Be
Electron affinity: no stable anion

Li
Electron affinity: 60 kJ/mol